BiRb₂Cs₄As [No. 187] / r2SCAN+rVV10 / calculated minimum direct band gap: 0.40 eV / calculated Eg^SOC: 0.00 eV
C₁₄H₁₀N₄O₃ [No. 2] / r2SCAN+rVV10 / mh* (8° from b): 2.2 m₀ / mh at 14° to the (100) plane normal: 3.4 m₀ / hole effective mass perpendicular to the ab plane: 44 m₀
V0.5Al0.5B2 [P6/mmm], random alloy / r2SCAN / average V–B nearest-neighbor distance: 2.33 Å / average Al–B nearest-neighbor distance: 2.33 Å
Ni₄MnY₂Ge₃ [No. 115] / r2SCAN / Y-site Vzz: -2.70 ×10²¹ V/m² / (Vxx − Vyy)/Vzz at the Y site: 0.78 / Mn-site Vzz: 0.80 ×10²¹ V/m² / (Vxx − Vyy)/Vzz at the Mn site: 0.00 / abs(CQ) for Mn: 6.35 MHz / max. NQR freq. (Mn): 1.91 MHz
YPd4In2Ga [R-3m] / r2SCAN / interband ε2 at 0.5 eV: 79 / interband ε2 at 0.75 eV: 45 / interband ε2 at 1 eV: 31 / interband ε2 at 1.25 eV: 21 / interband ε2 at 1.5 eV: 13 / interband ε2 at 2 eV: 8.5
TiP-type HfP [P63/mmc] / r2SCAN / calculated energy band gap: 0.0 eV
TiMgBaF₇ [No. 14] / r2SCAN+U / B/G: 2.09 / longitudinal sound velocity: 4.84 km/s / sound velocity vT (shear mode): 2.62 km/s / Debye-averaged speed of sound: 2.92 km/s / Debye temp.: 367 K / amorphous limit of the lattice thermal conductivity: 1.0 W m-1 K-1
BTeF [No. 160] / LDA / K0: 35 GPa
OsFe₂Sr₃O₉ [No. 164] / r2SCAN+U / heat of formation: -2.3 eV per atom
C16H10CuN12 [P-1] / r2SCAN+rVV10 / local magnetic moment on Cu: 0.68 μB
AgGe₂P₃(001) surface [No. 36] / r2SCAN+rVV10 (remark: may be polar) / surface energy per unit area: 0.7 J m⁻²
BaSi4O9 [P-6c2], As on Si's site, site 6k at 0.45 0.03 0.25 / r2SCAN with HSE06 band edges / E_ZPL (electron capture, initial charge 0): 3.13 eV / reorganization energy for electron capture by the q = 0 defect: 1.93 eV / mean phonon energy Eph for capture of an electron by the 0 charge state: 71 meV / lower bound on the Huang–Rhys factor S for electron capture in charge state 0: 27.0 / classical electron capture barrier for charge state 0: 0.19 eV / luminescence peak if a centre of charge 0 captures an electron radiatively: 1.21 eV
AgCo₂La₂ [No. 65] / r2SCAN / crystal density: 7.36 g/cm³
W₂CuLi₂O₈(101) surface [No. 2], terminated by Li over O and O / r2SCAN / outward relaxation of surface Li atoms relative to the slab center: -0.52 Å
GaTaC [No. 40] / r2SCAN / net spin moment: 0.0 μ_B/atom
CuCaP₄O₁₂ [No. 15] / r2SCAN+U / ΔE_hull: 10 meV per atom / crystal density: 3.05 g/cm³
ULi₃F₆ [No. 63] / r2SCAN+U / heat of formation: -3.5 eV per atom
Mg₂₃La₆C [No. 225] / r2SCAN / electron–phonon mass-enhancement parameter λ: 0.56 / share of the total EPC constant due to the three lowest-frequency phonon branches: 20 % / Tc: 1.6 K / anisotropic superconducting transition temperature: 1.7 K / critical temperature Tc estimated with McMillan's equation: 1.9 K / Allen–Dynes Tc: 1.9 K
GaScLa₂O₆ [No. 14] / r2SCAN / average on-site force constant of La: 182 N/m / average on-site force constant of Sc: 290 N/m / average on-site force constant of Ga: 257 N/m / average on-site force constant of O: 164 N/m
Nd3Te4 [I-43d] / r2SCAN / mean atomic volume: 31 Å³/atom; vs experiment: volume = 29.95 Å³/atom (diffraction)
Ag₂BaSiTe₂Se₂ [No. 5] / r2SCAN+rVV10 / C11: 63.6 GPa / C12: 20.0 GPa / C13: 24.6 GPa / C22: 44.1 GPa / C23: 25.5 GPa / C33: 72.2 GPa
In₂GeSe₄ [No. 12] / r2SCAN + SOC / energy separation of the spin-split valence bands: 0.00 meV / valence-band spin-splitting strength αv: 0.00 eV Å / spin-orbit-induced spin splitting in the conduction band: 0.00 meV / conduction-band spin-splitting constant α: 0.00 eV Å
GaNiRh₂ [No. 123] / r2SCAN / 450 nm reflectance: 56 % / 550 nm reflectance: 59 % / 633 nm reflectance: 60 % / 650 nm reflectance: 60 %
LiHf(CO3)(PO4) [Pmn21] / r2SCAN shifted to the HSE06 gap / n∞: 1.51 / ion-clamped dielectric constant: 2.28 / refractive index at 589 nm: 1.52 / Δn(λ → ∞): 0.046 / birefringence Δn at 589 nm: 0.048 / reciprocal dispersive power: 57
In₂Zn [No. 225], Ag incorporated on the In sublattice, 1 in every 16 substituted / BLYP (remark: doubtful: it includes the strain energy of another functional's geometry) / substitutional energy: 0.0 eV
GaHgBr₄ [No. 2], pressurized to 1.5 GPa / rVV10 / mean atomic volume: 29 Å³/atom
SnZn₂ [No. 63] / r2SCAN / hyperbolic bandwidth: 0.00 eV / average interband dielectric loss factor ε″ over the 800–2500 nm band: 75
PtSrSb₂ [No. 63] / r2SCAN+rVV10 / 450 nm reflectance: 44 % / 550 nm reflectance: 45 % / 633 nm reflectance: 48 % / 650 nm reflectance: 49 %
ZrTi2Rh [Cmcm] / PBEsol / crystal density: 6.94 g/cm³ / energy relative to competing phases: 131 meV per atom / total density of states (TDOS) at EF: 1.16 per eV per atom
Ga₂PSb(010) surface [No. 8], 4.1 Å thin film / HSE06 / average nearest-neighbour interatomic distance: 2.381 Å / slab thickness between the outermost nuclei: 3.142 Å / minimum interatomic distance: 2.292 Å
CrAlCu₂O₄ [No. 164], temperature: 600 K / r2SCAN+U / a-axis phonon thermal conductivity κph: 20 W m-1 K-1 / b-axis lattice thermal conductivity: 20 W m-1 K-1 / LTC along the c-axis: 26 W m-1 K-1
Y₄Se₇ [No. 111] / r2SCAN / heat of formation: -2.0 eV per atom